| formula | space group | case | functional | remark | result | experimental value |
|---|---|---|---|---|---|---|
| Hg$_2$Zn$_2$STe$_3$ | Pm, No. 6 | - | Stillinger-Weber (force field) | - | bulk modulus 56 GPa | - |
| spinel cadmium thioaluminate | Fd$\bar{3}$m, No. 227 | - | r2SCAN | - | electric field gradient V$_{zz}$ at Cd 0.00 ×10²¹ V/m²; electric field gradient V$_{zz}$ at Al -0.46 ×10²¹ V/m²; η$_Q$(Al) 0.00; absolute value of eQV_zz/h at the aluminum nucleus 1.62 MHz; max. NQR freq. (Al) 0.487 MHz; electric field gradient V$_{zz}$ at S 1.01 ×10²¹ V/m² | - |
| Zr2TiRh | P4/mmm | - | r2SCAN | - | lowest optical phonon frequency at Γ (imaginary shown as negative) 105.9 cm-1 | - |
| C4H4ILiO5 | P21/c | - | r²SCAN+rVV10 | - | electric field gradient V$_{zz}$ at Li -0.099 ×10²¹ V/m²; η$_Q$(Li) 0.64; absolute value of eQV_zz/h at the lithium nucleus 0.096 MHz; max. NQR freq. (Li) 0.051 MHz; electric field gradient V$_{zz}$ at I 113 ×10²¹ V/m²; η$_Q$(I) 0.25 | - |
| Cu$_2$SiSe$_3$ | Cc, No. 9 | hydrogen interstitial defect (H$_\text{i}$) | r²SCAN, against HSE06's band edges | - | donor ionization energy ΔE$_D$ from the conduction band edge 0.96 eV; acceptor transition level relative to the valence band maximum 0.44 eV; energy separation between the deepest defect level and the nearest band edge 0.44 eV; E$_f$(H_i⁺, E$_F$ = E$_{VBM}$) 1.25 eV | - |
| NiFe$_2$SiO$_6$ | Cmcm, No. 63 | - | r²SCAN+U | - | total magnetic moment per atom 0.00 μB/atom | - |
| TaS$_3$ (tantalum trisulfide) | P2$_1$/m, No. 11 | - | r²SCAN+rVV10 | - | phonon band center 245 cm-1; Debye temp. (from avg. phonon frequency) 470 K; largest phonon band gap 0 cm-1; vibrational energy at 0 K 45.6 meV atom⁻¹; heat capacity per unit mass at constant volume and 298 K 0.316 J/g·K | - |
| CeIrH$_4$ | C2/c, No. 15 | 193Ir Mössbauer spectrum | r2SCAN | - | isomer shift at Ir nuclei with respect to a metallic Ir absorber 1.18 mm/s | - |
| Cs2Li2HfSe4 | C222 | - | PBEsol | - | Debye temperature Θ$_D$ from the average sound velocity 161.5 K | - |
| Cs$_5$AsS$_4$Br$_2$ | Amm2, No. 38 | - | r²SCAN+rVV10 | - | volume 40.7 Å3/atom | - |
| β-Si3N4 | P63/m | O on N's site next to Si on N's site | HSE06 | - | binding energy of the complex (energy released on pairing) for (O$_\text{N}$–Si$_\text{N}$)$^{2+}$ formed from O$_\text{N}^{+}$ + Si$_\text{N}^{+}$ -0.68 eV; binding energy of the complex (energy released on pairing) for (O$_\text{N}$–Si$_\text{N}$)$^{0}$ formed from O$_\text{N}^{+}$ + Si$_\text{N}^{-}$ 0.73 eV | - |
| MgHfN$_2$ | R$\bar{3}$m, No. 166 | - | PBEsol | - | volume 11.1 Å3/atom | - |
| a-Si-Al-Ca-O (cation ratio Si:Al:Ca = 63:32:5) | - | - | r²SCAN with HSE06's shift | a learned potential made the glass | calculated Tauc gap 6.645 eV; refractive index (633 nm) 1.507 | - |
| Mg$_5$Mo$_4$Re$_2$O$_{24}$ | P$\bar{1}$, No. 2 | - | r2SCAN | - | crystallographic density D$_x$ 3.11 g/cm3; signed distance to the hull of all other phases (positive above) 53 meV atom⁻¹; cohesive energy 5.57 eV/atom | - |
| a-W-N (33 at.% N, balance W) | - | - | r2SCAN | a learned potential made the glass | resistivity ρ at room temperature (Kubo-Greenwood) 203 μΩ-cm | - |
| Ni$_3$Fe$_4$(PO$_4$)$_6$ | P$\bar{1}$, No. 2 | - | r²SCAN+U | - | total magnetic moment per atom 0.00 μB/atom | - |
| SrMnAsF | P4/nmm, No. 129 | (101) slab, top layer Sr, then MnF | r2SCAN | - | surface formation energy 0.87 J/m2 | - |
| Bi$_2$S$_2$Te | R$\bar{3}$m, No. 166 | sheet, 1 layer | HISS+SOC | - | calculated energy gap 0.69 eV | - |
| Ta$_2$Fe$_3$Pt$_4$ | C2/m, No. 12 | - | r2SCAN | - | size of the spin moment per tantalum atom with spin-orbit interaction included 0.28 μ_B; size of the spin moment per platinum atom with spin-orbit interaction included 0.15 μ_B; total spin mag. moment incl. SO coupling 8.41 μB per formula unit | - |
| PbNb$_3$S$_6$ | P6$_3$/mcm, No. 193 | - | r²SCAN + SOC | The undoped crystal's own electrons and holes change the coefficient by 10 μV/K or more up to 10²¹ per cm³ at 300 K, up to 10²¹ at 600 K and up to 10²¹ at 900 K, and the second set's often at heavier doping and lower temperature too. Those values hang on the overlap, and on giving electrons and holes the same relaxation time. r2SCAN can close a real gap. HSE06 gives these bands no gap | intrinsic thermopower at room temperature 15 μV K⁻¹; intrinsic thermopower at 600 K 29 μV K⁻¹; intrinsic thermopower at 900 K 41 μV K⁻¹ | - |
| Hf$_4$Ti$_3$ | P6$_3$/m, No. 176 | - | r2SCAN | - | calculated fundamental gap including spin–orbit effects 0.00 eV | - |
| HfS$_3$(001) [P2$_1$/m] contacted by Nb(110) [Im$\bar{3}$m] | - | - | r²SCAN+rVV10 with HSE06 band edges | this method failed a lab check: a barrier's change between two metals on one substrate | n-type SBH 0.02 eV; p-type SBH 1.92 eV | - |
| BiInTe | Pbam | - | r²SCAN+rVV10 | - | bulk modulus 23 GPa | - |
| Ta3WNiSi | Cmm2 | - | PBEsol | - | bulk modulus 249 GPa | - |
| BaSr3Ti4O12 | P4/mmm | - | r2SCAN | - | formation energy of a surface O vacancy 4.79 eV | - |
| CeCd$_2$I$_8$ | C2/m, No. 12 | - | r²SCAN+rVV10 | - | convex hull distance ΔE$_{hull}$ 106 meV atom⁻¹; cohesive energy 2.58 eV/atom; crystallographic density D$_x$ 4.97 g/cm3; formation energy per atom including spin-orbit coupling -0.882 eV/atom | - |
| LiNpNSe | R$\bar{3}$m, No. 166 | - | HSE06 | - | calculated lowest direct bandgap 1.88 eV | - |
| c-boron arsenide | - | on the r2SCAN structure | G0W0@PBE | - | calculated lowest direct bandgap 4.16 eV | smallest direct gap = 4.12 eV (298 K, ellipsometry) |
| GeSe$_2$ (germanium diselenide) | I$\bar{4}$2d, No. 122 | - | G0W0 with the Wannier-Mott model (from r²SCAN) | with the binding by the Wannier-Mott model | calculated E$_g$^opt (G0W0+BSE) 3.00 eV; lowest direct excitonic transition energy from G₀W₀ and the Bethe–Salpeter equation 3.06 eV | GeSe2 (P21/c): band gap = 2.74 eV (at an unstated temperature) |
| In2CrTiF8 | P-1 | (-111) surface, ending in F over F and F, from the bulk band edges | HSE06 | - | valence band maximum below the vacuum level 5.51 eV | - |
| Ca$_5$CuO$_6$ | C2/m, No. 12 | - | r2SCAN | without LO-TO splitting | ω$_{max}$(Γ) 498 cm-1 | - |
| ZnIn$_2$Se$_2$S$_2$ | P1, No. 1 | - | r²SCAN+rVV10 | - | G 20.6 GPa; Young's modulus 52.7 GPa; negative ratio of transverse to axial strain 0.28; crystallographic density D$_x$ 4.86 g/cm3; incompressibility K 39.9 GPa; universal elastic anisotropy index 1.4 | - |